rock-salt BaTe (space group Fm-3m), at p = 1 GPa by DFT (PBEsol) -> polycrystalline Poisson's ratio ν (Hill average) 0.281, polycrystalline longitudinal elastic wave velocity vl 3.378 km/s, polycrystalline transverse sound velocity 1.863 km/s, Debye temperature from elastic constants 179.6 K
PbTe (space group Fm-3m), at the lattice parameters of BaTe by rev-vdW-DF2 -> polycrystalline Poisson's ratio ν (Hill average) 0.114, polycrystalline longitudinal elastic wave velocity vl 2.309 km/s, polycrystalline transverse sound velocity 1.524 km/s, Debye temperature from elastic constants 141.2 K [experiment: unstrained PbTe (NaCl type, Fm-3m): transverse speed of sound = 1600 m/s, or 1.6 km/s; unstrained PbTe (cubic, Fm-3m): Poisson's ratio = 0.27 (polycrystal, 293 K); unstrained PbTe (rock salt, Fm-3m): Debye temperature = 130 K (300 K); unstrained PbTe (rock-salt, Fm-3m): longitudinal speed of sound = 2910 m/s (ultrasonic)]
zinc-blende CdTe (space group F-43m), biaxially strained by +2.4% in the (001) plane by DFT (PBEsol) -> polycrystalline Poisson's ratio ν (Hill average) 0.338, polycrystalline longitudinal elastic wave velocity vl 3.170 km/s, polycrystalline transverse sound velocity 1.569 km/s, Debye temperature from elastic constants 160.5 K [experiment: unstrained CdTe (F-43m): Debye temperature = 158 K (from elastic constants, from measured elastic constants); unstrained CdTe (zincblende, F-43m): Poisson's ratio = 0.41, longitudinal speed of sound = 3.4 km/s (300 K), transverse speed of sound = 1.7 km/s (300 K)]
ZB GaAs by DFT (PBEsol) -> polycrystalline Poisson's ratio ν (Hill average) 0.243, calculated Vickers hardness (empirical relation) 6.534 GPa, polycrystalline longitudinal elastic wave velocity vl 4.905 km/s, polycrystalline transverse sound velocity 2.858 km/s, Debye temperature from elastic constants 333.5 K [experiment: Poisson's ratio = 0.24, microindentation hardness = 7.5 GPa, longitudinal speed of sound = 5.24 km/s, transverse speed of sound = 3.35 km/s (single crystal, 300 K, piezoelectrically active shear mode), Debye temperature = 356 K (210 K, calorimetric)]
AlIn3N4 (space group P-43m) by DFT (PBEsol) -> polycrystalline Poisson's ratio ν (Hill average) 0.312, calculated Vickers hardness (empirical relation) 9.756 GPa, polycrystalline longitudinal elastic wave velocity vl 6.126 km/s, polycrystalline transverse sound velocity 3.203 km/s, Debye temperature from elastic constants 441.7 K
half-Heusler ZrNiSn (space group F-43m) by DFT (PBEsol) -> polycrystalline Poisson's ratio ν (Hill average) 0.253, polycrystalline longitudinal elastic wave velocity vl 5.491 km/s, polycrystalline transverse sound velocity 3.157 km/s, Debye temperature from elastic constants 393.7 K [experiment: Poisson's ratio = 0.262 (half-Heusler, polycrystal, PECS sintered), Debye temperature = 398 K (from elastic constants, speeds of sound)]
MgZnSSe (space group Pmm2), biaxially strained by +0.8% in the (010) plane by DFT (PBEsol) -> polycrystalline Poisson's ratio ν (Hill average) 0.336, polycrystalline longitudinal elastic wave velocity vl 4.898 km/s, polycrystalline transverse sound velocity 2.436 km/s, Debye temperature from elastic constants 287.9 K
Cs2GeF6 (space group Fm-3m) by DFT (PBEsol) -> polycrystalline Poisson's ratio ν (Hill average) 0.333, polycrystalline longitudinal elastic wave velocity vl 2.524 km/s, polycrystalline transverse sound velocity 1.264 km/s, Debye temperature from elastic constants 156.1 K
rock-salt RbCl (space group Fm-3m) by DFT (PBE) -> polycrystalline Poisson's ratio ν (Hill average) 0.272, polycrystalline longitudinal elastic wave velocity vl 3.034 km/s, polycrystalline transverse sound velocity 1.698 km/s, Debye temperature from elastic constants 168.0 K [experiment: Poisson's ratio = 0.295 (rock salt, 298 K, Hill average of single-crystal elastic constants, ultrasonic pulse), longitudinal speed of sound = 3.07 km/s (rock salt, 298 K, Hill average from single-crystal stiffnesses, ultrasonic pulse), transverse speed of sound = 1.65 km/s (rock salt, 300 K, Hill average of single-crystal elastic constants, resonance), Debye temperature = 157 K (NaCl type, diffraction, from X-ray Debye-Waller factors)]
antifluorite K2O (space group Fm-3m) by DFT (PBEsol) -> polycrystalline Poisson's ratio ν (Hill average) 0.302, polycrystalline longitudinal elastic wave velocity vl 4.522 km/s, polycrystalline transverse sound velocity 2.408 km/s, Debye temperature from elastic constants 288.9 K
NbO (space group Pm-3m), at p = 6 GPa by DFT (PBEsol) -> polycrystalline Poisson's ratio ν (Hill average) 0.262, polycrystalline longitudinal elastic wave velocity vl 8.228 km/s, polycrystalline transverse sound velocity 4.672 km/s, Debye temperature from elastic constants 675.8 K [experiment: NbO (ordered defect NaCl, Pm-3m) at ambient pressure: Debye temperature = 657 K (calorimetric, extrapolated to 0 K)]
IrAsSe (space group P213) by DFT (PBEsol) -> polycrystalline Poisson's ratio ν (Hill average) 0.248, polycrystalline longitudinal elastic wave velocity vl 5.373 km/s, polycrystalline transverse sound velocity 3.111 km/s, Debye temperature from elastic constants 396.0 K
TaWMo2 (space group Cmm2) by r2SCAN meta-GGA -> polycrystalline Poisson's ratio ν (Hill average) 0.307, polycrystalline longitudinal elastic wave velocity vl 5.439 km/s, polycrystalline transverse sound velocity 2.870 km/s, Debye temperature from elastic constants 377.5 K
zinc-blende GaN (space group F-43m) by DFT (PBEsol) -> polycrystalline Poisson's ratio ν (Hill average) 0.261, calculated Vickers hardness (empirical relation) 16.14 GPa, polycrystalline longitudinal elastic wave velocity vl 7.355 km/s, polycrystalline transverse sound velocity 4.181 km/s, Debye temperature from elastic constants 615.4 K [experiment: Knoop hardness = 1830 kgf/mm² (zincblende); GaN (P63mc): Poisson's ratio = 0.255 (isotropic average of measured elastic constants), longitudinal speed of sound = 7.799 km/s (single crystal, average of measured single-crystal elastic constants), transverse speed of sound = 4.44 km/s (from the single-crystal elastic constants), Debye temperature = 600 K (298 K)]
rock-salt CaTe (space group Fm-3m) by PET-OMAD-S (machine-learned potential) -> polycrystalline Poisson's ratio ν (Hill average) 0.246, polycrystalline longitudinal elastic wave velocity vl 4.128 km/s, polycrystalline transverse sound velocity 2.395 km/s, Debye temperature from elastic constants 251.5 K
ThCo2 (space group Fd-3m) by DFT (PBEsol) -> polycrystalline Poisson's ratio ν (Hill average) 0.379, polycrystalline longitudinal elastic wave velocity vl 4.135 km/s, polycrystalline transverse sound velocity 1.823 km/s, Debye temperature from elastic constants 248.5 K
B1 KI by DFT-LDA -> polycrystalline Poisson's ratio ν (Hill average) 0.302, polycrystalline longitudinal elastic wave velocity vl 2.727 km/s, polycrystalline transverse sound velocity 1.452 km/s, Debye temperature from elastic constants 141.4 K [experiment: Poisson's ratio = 0.265 (298.15 K), longitudinal speed of sound = 2.496 km/s (NaCl structure, polycrystal, derived from elastic constants and density, VRH average), transverse speed of sound = 1.387 km/s (rock salt, single crystal, 298 K, Hill average of single-crystal constants, ultrasonic pulse), Debye temperature = 132 K (cubic)]
rock-salt SrSe by DFT (PBEsol) -> polycrystalline Poisson's ratio ν (Hill average) 0.235, polycrystalline longitudinal elastic wave velocity vl 4.263 km/s, polycrystalline transverse sound velocity 2.508 km/s, Debye temperature from elastic constants 267.2 K
zinc-blende BeS by DFT (PBEsol) -> polycrystalline Poisson's ratio ν (Hill average) 0.223, polycrystalline longitudinal elastic wave velocity vl 8.782 km/s, polycrystalline transverse sound velocity 5.242 km/s, Debye temperature from elastic constants 714.4 K
Mo3Ag (space group Cmmm) by r2SCAN meta-GGA -> polycrystalline Poisson's ratio ν (Hill average) 0.369, polycrystalline longitudinal elastic wave velocity vl 5.312 km/s, polycrystalline transverse sound velocity 2.419 km/s, Debye temperature from elastic constants 322.1 K
zinc-blende BAs, at p = 10 GPa by DFT (PBEsol) -> polycrystalline Poisson's ratio ν (Hill average) 0.190, polycrystalline longitudinal elastic wave velocity vl 8.101 km/s, polycrystalline transverse sound velocity 5.013 km/s, Debye temperature from elastic constants 704.9 K [experiment: BAs (cubic, F-43m) at ambient pressure: Poisson's ratio = 0.22; BAs (zincblende, F-43m) at ambient pressure: Debye temperature = 800 K]
CaAuAs (space group F-43m) by DFT (PBEsol) -> polycrystalline Poisson's ratio ν (Hill average) 0.373, polycrystalline longitudinal elastic wave velocity vl 3.550 km/s, polycrystalline transverse sound velocity 1.596 km/s, Debye temperature from elastic constants 189.2 K
KF (space group Fm-3m) by DFT-LDA -> polycrystalline Poisson's ratio ν (Hill average) 0.293, polycrystalline longitudinal elastic wave velocity vl 5.084 km/s, polycrystalline transverse sound velocity 2.749 km/s, Debye temperature from elastic constants 354.0 K [experiment: Poisson's ratio = 0.275 (rock salt, 295 K, Hill average of single-crystal constants, ultrasonic pulse), longitudinal speed of sound = 4.651 km/s (rock salt, 298 K, Hill average of single-crystal constants, ultrasonic pulse), transverse speed of sound = 2.59 km/s (at 298 K), Debye temperature = 336 K (from elastic constants at 4.2 K)]
NbMo (space group Pm-3m) by optB88-vdW -> polycrystalline Poisson's ratio ν (Hill average) 0.336, polycrystalline longitudinal elastic wave velocity vl 5.917 km/s, polycrystalline transverse sound velocity 2.939 km/s, Debye temperature from elastic constants 383.6 K [experiment: Nb0.5Mo0.5 (alloy, bcc, Im-3m): Debye temperature = 380 K (calorimetric)]